First-principles data

formula  symmetry  case  functional  result  measured
rhombohedral CaCu₄As₂  R3̄m, rhombohedral  -  DFT (r2SCAN)  lattice constant a 4.119 Å; lattice constant c 22.66 Å; density 6.645 g/cm³; mean distance to the nearest neighbour 2.517 Å  -
rhombohedral GaAl₆Sb₄As₃  R3m, rhombohedral  -1.5% biaxial strain in the (0001) plane  hybrid DFT (HSE06)  lattice constant a 4.149 Å; lattice constant c 73.01 Å; density 4.318 g/cm³; mean distance to the nearest neighbour 2.529 Å; shortest distance from As to its first shell of neighbours 2.466 Å; longest distance from As to its first shell of neighbours 2.515 Å  -
Ni2VGa  Fm-3m  -  AM05  lattice constant a 5.720 Å  a = 5.806 Å (diffraction)
Ir₄Rh₄Ni  -  (110)-oriented film, about 11 Å thick (on the ordered crystal's own axes)  DFT-PBEsol  lattice constant a 3.768 Å; lattice constant b 11.33 Å; mean distance to the nearest neighbour 2.587 Å; height between the outermost atoms 9.317 Å  -
farringtonite Mg₃(PO₄)₂  -  -  BEEF-vdW  lattice constant a 5.128 Å; lattice constant b 8.376 Å; lattice constant c 8.971 Å; cell angle β 120.55 degrees  a = 5.079 Å (298 K, powder XRD, on the paper's own axes)
orthorhombic Sn₂Se₃  Pnma, orthorhombic  -  DFT (r2SCAN)  lattice constant a 9.569 Å; lattice constant b 3.943 Å; lattice constant c 14.93 Å; density 5.591 g/cm³; mean distance to the nearest neighbour 2.705 Å; shortest distance between two atoms 2.663 Å  -
orthorhombic LaAuSbBi  Pmm2, orthorhombic  -1% uniaxial strain along [001]  DFT (r2SCAN)  lattice constant a 4.575 Å; lattice constant b 4.577 Å; lattice constant c 10.42 Å; density 10.15 g/cm³; mean distance to the nearest neighbour 3.079 Å; shortest distance from Bi to its first shell of neighbours 2.973 Å  -
Sr2PdAg3Zn4  P-4m2  Hg substituting for Zn (site 1 of 3), 25% Hg  DFT (r2SCAN)  lattice constant a 4.587 Å; lattice constant c 10.50 Å; change in volume per atom 4.229 %  -